First-principles data

Q: What does LDA (VWN) give for Pb [I4_1/amd]?
A: The density of states N(E) averaged over approximately EF ± 0.2 eV is 0.600 states/eV per atom.

Q: What does revPBE give for TiNbCu2 [Pmmm] (on the lattice of TiMoCu2)?
A: The density of states N(E) averaged over approximately EF ± 0.2 eV is 0.905 states/eV per atom and the ⟨vF⟩ is 4.002 10⁵ m/s.

Task: estimate the DFT-PBE result for Ta3Sn [Pm-3n].
Answer: density of states N(E) averaged over approximately EF ± 0.2 eV 1.165 states/eV per atom

Task: estimate the WC result for fluorite-type AuGa2 (+2.4% axial strain in the [001] direction).
Answer: density of states N(E) averaged over approximately EF ± 0.2 eV 0.309 states/eV per atom, ⟨vF⟩ 11.25 10⁵ m/s, elastic strain energy 1.072 meV per atom and σ (uniaxial, tension positive) 0.780 GPa

Q: What does GFN1-xTB (tight binding) give for beta-tin Ge?
A: The density of states N(E) averaged over approximately EF ± 0.2 eV is 0.402 states/eV per atom, the ⟨vF⟩ is 12.62 10⁵ m/s and the ΔE relative to the 2H diamond structure is 450.6 meV per atom.

Task: estimate the DFT-PBEsol result for TiWCo6 [P-6m2].
Answer: density of states N(E) averaged over approximately EF ± 0.2 eV 0.926 states/eV per atom, G_VRH 144.6 GPa, Young's modulus E in the Hill approximation 369.7 GPa, elastic constant C11 479.5 GPa, elastic constant C12 193.4 GPa and elastic constant C13 153.1 GPa

Q: What does DFT-PBEsol give for Heusler LiPd2Ge [Fm-3m] (-3% axial strain in the [001] direction)?
A: The density of states N(E) averaged over approximately EF ± 0.2 eV is 0.464 states/eV per atom, the ⟨vF⟩ is 6.741 10⁵ m/s, the direction-averaged Drude plasma frequency is 6.995 eV, the in-plane Drude plasma frequency is 7.336 eV, the c-axis unscreened plasma energy is 6.258 eV and the direction-averaged ρλ is 7.870 10⁻¹⁶ Ω m².

Q: What does DFT-PBE give for rutile-type OsO2?
A: The density of states N(E) averaged over approximately EF ± 0.2 eV is 0.470 states/eV per atom.

Q: What does DFT-PBEsol give for NbWCN [P3m1]?
A: The density of states N(E) averaged over approximately EF ± 0.2 eV is 0.248 states/eV per atom, the ⟨vF⟩ is 3.920 10⁵ m/s, the direction-averaged Drude plasma frequency is 3.762 eV, the in-plane Drude plasma frequency is 3.916 eV, the c-axis unscreened plasma energy is 3.433 eV and the direction-averaged ρλ is 20.76 10⁻¹⁶ Ω m².

Q: What does RPBE give for Li3Au [Fm-3m]?
A: The density of states N(E) averaged over approximately EF ± 0.2 eV is 0.338 states/eV per atom and the ⟨vF⟩ is 7.236 10⁵ m/s.

Q: What does DFT-PBE give for ε-Ti2N (+0.8% axial strain in the [110] direction)?
A: The density of states N(E) averaged over approximately EF ± 0.2 eV is 0.480 states/eV per atom.

Task: estimate the DFT-PBEsol result for ZrVC2 [P4/mmm].
Answer: density of states N(E) averaged over approximately EF ± 0.2 eV 0.469 states/eV per atom, ⟨vF⟩ 4.042 10⁵ m/s, G_VRH 182.2 GPa, Young's modulus E in the Hill approximation 442.8 GPa, elastic constant C11 491.2 GPa and elastic constant C12 168.1 GPa

Q: What does DFT (r2SCAN) give for W4Nb [R-3m]?
A: The density of states N(E) averaged over approximately EF ± 0.2 eV is 0.370 states/eV per atom, the G_VRH is 136.0 GPa, the Young's modulus E in the Hill approximation is 352.6 GPa, the elastic constant C11 is 464.4 GPa, the elastic constant C12 is 194.4 GPa and the elastic constant C13 is 207.9 GPa.

Task: estimate the PW91 result for antiperovskite MgCNi3 (-3.6% (001) biaxial strain, out-of-plane dimension fixed).
Answer: density of states N(E) averaged over approximately EF ± 0.2 eV 0.830 states/eV per atom, elastic strain energy 42.49 meV per atom and average in-plane stress (tensile positive) -18.55 GPa

Task: estimate the DFT (r2SCAN) result for Sc2BC2 [I4/mmm].
Answer: density of states N(E) averaged over approximately EF ± 0.2 eV 0.349 states/eV per atom, direction-averaged Drude plasma frequency 3.859 eV, in-plane Drude plasma frequency 2.941 eV, c-axis unscreened plasma energy 5.232 eV, direction-averaged ρλ 15.66 10⁻¹⁶ Ω m² and basal-plane resistivity scaling figure of merit (ρ0λ) 20.69 10⁻¹⁶ Ω m²

Q: What does DFT-PBEsol give for NiSb [P6_3/mmc] (cell parameters taken from NiAs)?
A: The density of states N(E) averaged over approximately EF ± 0.2 eV is 0.290 states/eV per atom, the G_VRH is 87.26 GPa, the Young's modulus E in the Hill approximation is 239.2 GPa, the elastic constant C11 is 400.6 GPa, the elastic constant C12 is 310.4 GPa and the elastic constant C13 is 244.2 GPa.

Q: What does DFT-PBE give for CuAl3 [Cmmm]?
A: The density of states N(E) averaged over approximately EF ± 0.2 eV is 0.351 states/eV per atom and the ⟨vF⟩ is 10.47 10⁵ m/s.

Task: estimate the MS2 result for TaVC2 [P-6m2].
Answer: density of states N(E) averaged over approximately EF ± 0.2 eV 0.561 states/eV per atom and ⟨vF⟩ 4.491 10⁵ m/s

Q: What does PBE+SOC give for gray tin (Sn)?
A: The density of states N(E) averaged over approximately EF ± 0.2 eV is 0.068 states/eV per atom.

Q: What does DFT (r2SCAN) give for delta′-NbN [P63/mmc] (-1% biaxial strain in the (0001) plane)?
A: The density of states N(E) averaged over approximately EF ± 0.2 eV is 0.169 states/eV per atom, the ⟨vF⟩ is 4.436 10⁵ m/s, the direction-averaged Drude plasma frequency is 3.012 eV, the in-plane Drude plasma frequency is 2.819 eV, the c-axis unscreened plasma energy is 3.365 eV and the direction-averaged ρλ is 26.27 10⁻¹⁶ Ω m².
In the lab, NbN (Fm-3m) shows a plasma energy of 7.17 eV (film, 295 K, Drude-Lorentz fit to published optical spectra).

Task: estimate the DFT-PBEsol result for D022 TiAl3 [I4/mmm] (-0.75% biaxial strain in the (001) plane).
Answer: density of states N(E) averaged over approximately EF ± 0.2 eV 0.411 states/eV per atom, ⟨vF⟩ 4.807 10⁵ m/s, direction-averaged Drude plasma frequency 4.309 eV, in-plane Drude plasma frequency 4.439 eV, c-axis unscreened plasma energy 4.034 eV and direction-averaged ρλ 14.33 10⁻¹⁶ Ω m²

Q: What does DFT-PBE give for TaWSe2Te2 [P-6m2] (4 GPa)?
A: The density of states N(E) averaged over approximately EF ± 0.2 eV is 0.509 states/eV per atom.

Q: What does DFT (r2SCAN) give for Rb [Im-3m]?
A: The density of states N(E) averaged over approximately EF ± 0.2 eV is 0.824 states/eV per atom and the ⟨vF⟩ is 8.167 10⁵ m/s.

Task: estimate the DFT-PBE result for TiAl2Ru3 [P4/mmm].
Answer: density of states N(E) averaged over approximately EF ± 0.2 eV 0.662 states/eV per atom

Task: estimate the DFT-PBEsol result for ScPt [Pm-3m] (on the lattice of ScRu).
Answer: density of states N(E) averaged over approximately EF ± 0.2 eV 0.573 states/eV per atom and ⟨vF⟩ 7.934 10⁵ m/s

Q: What does AM05 give for TaHf2C3 [P-3m1] (on the lattice of TaNb2C3)?
A: The density of states N(E) averaged over approximately EF ± 0.2 eV is 0.223 states/eV per atom.

Task: estimate the DFT (r2SCAN) result for Zr2Ag [I4/mmm].
Answer: density of states N(E) averaged over approximately EF ± 0.2 eV 0.543 states/eV per atom, direction-averaged Drude plasma frequency 3.878 eV, in-plane Drude plasma frequency 3.746 eV, c-axis unscreened plasma energy 4.131 eV, direction-averaged ρλ 16.81 10⁻¹⁶ Ω m² and basal-plane resistivity scaling figure of merit (ρ0λ) 17.51 10⁻¹⁶ Ω m²

Task: estimate the DFT-PBE result for W2N [I41/amd] (on the lattice of Ti2N).
Answer: density of states N(E) averaged over approximately EF ± 0.2 eV 0.721 states/eV per atom

Q: What does DFT-PBEsol give for NbSiAs [P4/nmm] ((001)-plane biaxial strain: +1%)?
A: The density of states N(E) averaged over approximately EF ± 0.2 eV is 0.240 states/eV per atom, the direction-averaged Drude plasma frequency is 2.063 eV, the in-plane Drude plasma frequency is 2.067 eV, the c-axis unscreened plasma energy is 2.053 eV, the direction-averaged ρλ is 48.98 10⁻¹⁶ Ω m² and the basal-plane resistivity scaling figure of merit (ρ0λ) is 48.26 10⁻¹⁶ Ω m².

Q: What does DFT-PBE give for HfRuPdSi2 [I-4m2]?
A: The density of states N(E) averaged over approximately EF ± 0.2 eV is 0.420 states/eV per atom.

Task: estimate the DFT (LDA) result for a sheet of GeSb2S4 (two layers, parallel, S over Sb).
Answer: density of states N(E) averaged over approximately EF ± 0.2 eV 0.121 states/eV per atom

Q: What does PW91 give for HfRuN [P3m1]?
A: The density of states N(E) averaged over approximately EF ± 0.2 eV is 0.709 states/eV per atom and the ⟨vF⟩ is 3.512 10⁵ m/s.